First-principles data

In4Co [Ibam], on the lattice of Mg4Co | PBEsol+DMFT | electronic heat capacity coefficient: 8.350 mJ/(mol K²)
dicalcium ruthenate (Ca2RuO4) [P21/c] | r²SCAN, quasi-harmonic to first order, at constant pressure, with the electrons' part, if any | r2SCAN-calculated heat capacity Cp at 300 K: 143.5 J/(mol K)
FeNbGe2(100) [P4/nmm], d_slab = 7.2 Å | PBEsol+DMFT | electronic heat capacity coefficient: 39.808 mJ/(mol K²)
TiFe4Ir [F-43m], -1.2% [001] uniaxial strain | PBEsol+DMFT | electronic heat capacity coefficient: 110.22 mJ/(mol K²)
aluminium nitride (AlN) | r2SCAN | wavenumber of the lowest-lying optical phonon at the Brillouin zone centre (negative if imaginary): 249.9 cm⁻¹ | isotropically averaged linear thermal expansion coefficient (TEC) at 300 K: 2.827 ×10⁻⁶ K⁻¹ | CTE perpendicular to c at 300 K: 3.011 ×10⁻⁶ K⁻¹ | α_c at 300 K: 2.459 ×10⁻⁶ K⁻¹ | macroscopic Grüneisen parameter at 300 K: 0.755 | heat capacity at 300 K under constant pressure: 29.74 J/(mol K); vs observed: linear thermal expansion coefficient 4.2 10⁻⁶/K (293 to 473 K), linear thermal expansion coefficient 3.04 10⁻⁶/K (in the basal plane, at 300 K), linear thermal expansion coefficient 4.15 10⁻⁶/K (hexagonal, along c), heat capacity 30 J/(mol K) (298 K)
Sr2F5 [Ibam] | r2SCAN | energy above hull (E_hull): 32 meV per atom | atomisation energy per atom: 4.75 eV per atom | electronic density of states at the Fermi level N(E_F): 0.10 per eV per atom | bare Sommerfeld coefficient: 1.54 mJ/(mol K²) | mass per unit volume: 4.58 g/cm^3
L12 Co3Pt | PBEsol+DMFT | electronic heat capacity coefficient: 61.32 mJ/(mol K²)
amorphous Ge40As13S31Te16 | r²SCAN+rVV10 (remark: a learned potential made the glass) | lattice vibrational entropy at 300 K: 4.40 k_B per atom | zero point energy E_ZP: 32.0 meV per atom
amorphous 80.2SnO2·19.8Al2O3 | r²SCAN+rVV10 (remark: a learned potential made the glass) | lattice vibrational entropy at 300 K: 2.08 k_B per atom | zero point energy E_ZP: 75.6 meV per atom
Sr2Au7Sb [P-4m2] | r2SCAN | energy above hull (E_hull): 88 meV per atom | atomisation energy per atom: 3.52 eV per atom | electronic density of states at the Fermi level N(E_F): 0.28 per eV per atom | bare Sommerfeld coefficient: 6.7 mJ/(mol K²) | mass per unit volume: 11.96 g/cm^3 | heat of formation with spin-orbit effects included: -0.504 eV per atom
Ta2NbW2Al4 [C2/m] | PBEsol+DMFT | electronic heat capacity coefficient: 9.189 mJ/(mol K²)
Mg2SnSiO6 [R3] | PET-OMAD-S (machine-learned potential) | isotropically averaged linear thermal expansion coefficient (TEC) at 300 K: 8.774 ×10⁻⁶ K⁻¹ | CTE perpendicular to c at 300 K: 4.334 ×10⁻⁶ K⁻¹ | α_c at 300 K: 17.66 ×10⁻⁶ K⁻¹ | macroscopic Grüneisen parameter at 300 K: 1.429 | heat capacity at 300 K under constant pressure: 178.5 J/(mol K) | S_298.15: 140.9 J/(mol K)
ZrTiAs [I4/mmm], under 5 GPa | PBEsol+DMFT | electronic heat capacity coefficient: 4.170 mJ/(mol K²)
KEu2CuS6 [Fddd] | r2SCAN | energy above hull (E_hull): 34 meV per atom | atomisation energy per atom: 4.00 eV per atom | electronic density of states at the Fermi level N(E_F): 0.69 per eV per atom | bare Sommerfeld coefficient: 16.2 mJ/(mol K²) | mass per unit volume: 4.12 g/cm^3
Ta2Pd3 [I4/mmm] | r2SCAN | energy above hull (E_hull): 110 meV per atom | atomisation energy per atom: 5.96 eV per atom | electronic density of states at the Fermi level N(E_F): 0.59 per eV per atom | bare Sommerfeld coefficient: 7.00 mJ/(mol K²) | mass per unit volume: 14.26 g/cm^3 | heat of formation with spin-orbit effects included: -0.310 eV per atom
Ca2AuGa2 [C2/m] | r2SCAN | energy above hull (E_hull): 46 meV per atom | atomisation energy per atom: 3.31 eV per atom | electronic density of states at the Fermi level N(E_F): 0.58 per eV per atom | bare Sommerfeld coefficient: 6.80 mJ/(mol K²) | mass per unit volume: 5.95 g/cm^3 | heat of formation with spin-orbit effects included: -0.668 eV per atom